Calculated properties

[r2SCAN+rVV10] WS2 (P-6m2): mean atomic volume = 19.8 Å^3/atom; vs measured: WS2 (R3m): volume 17.74 Å³/atom (diffraction)
[MACE-MPA-0 (machine-learned potential)] Ge2N8Si3Zr (Pm): mean atomic volume = 12.3 Å^3/atom
[r2SCAN+rVV10] La6PS5 (C2/m): mean atomic volume = 25.6 Å^3/atom
[r2SCAN meta-GGA] magnesium beryllium hydride (MgBeH4) (Cmcm): mean atomic volume = 8.9 Å^3/atom
[r2SCAN+rVV10] lead zirconium oxide (Pb2ZrO5) (I4/mmm): mean atomic volume = 14.8 Å^3/atom
[optPBE-vdW] Mg4La4BiSb3O2 (Amm2): mean atomic volume = 24.1 Å^3/atom
[SOGGA11] FH2MgRb (P4/mmm), +0.75% strain applied along the [110] axis: mean atomic volume = 16.5 Å^3/atom
[HSE06 hybrid DFT] La3MnPO3Te (P4/nmm): mean atomic volume = 20.6 Å^3/atom
[r2SCAN+rVV10] thallium yttrium bismuth sulfide (Tl2YBiS4) (P2/m): mean atomic volume = 26.3 Å^3/atom
[r2SCAN meta-GGA] Fe2Pt (I4/mmm): mean atomic volume = 13.2 Å^3/atom
[PET-MAD-S 1.6 (machine-learned potential)] Pd3Ag2Hg2 (C2/c): mean atomic volume = 17.1 Å^3/atom
[r2SCAN meta-GGA] cadmium magnesium sulfide (CdMg3S4) (Pmm2): mean atomic volume = 23.3 Å^3/atom